Simulation summary

HSE06 gives F$_{4}$Mn$_{3}$O$_{2}$ [C2, No. 5] a computed band gap in one spin channel of 5.97 eV. PBEsol+DMFT gives perovskite O$_{3}$SrV (under +6.75% shear between [110] and [001]) a long-time d-shell moment in the paramagnet (maximum over sites) of 0.403 Bohr magnetons, a maximum equal-time d-shell moment of 1.576 Bohr magnetons and a quasi-particle mass in units of the bare band mass of 1.636. r²SCAN gives AuPd$_{2}$Y$_{5}$ [I4/mcm, No. 140] a Fermi-level DOS projected onto Y 4d orbitals (per eV per Y atom) of 1.05, a Fermi-level DOS projected onto Pd 4d orbitals (per eV per Pd atom) of 0.13 and a Fermi-level DOS projected onto Au 5d orbitals (per eV per Au atom) of 0.094. SevenNet-0 (machine-learned potential) predicts that D023 MnPd3 [I4/mmm] (-1.5% biaxial strain in the (001) plane) has a cell volume per atom of 15.1 Å³ per atom. Experiment gives unstrained MnPd3 (I4/mmm) a volume of 14.83 Å³/atom (diffraction).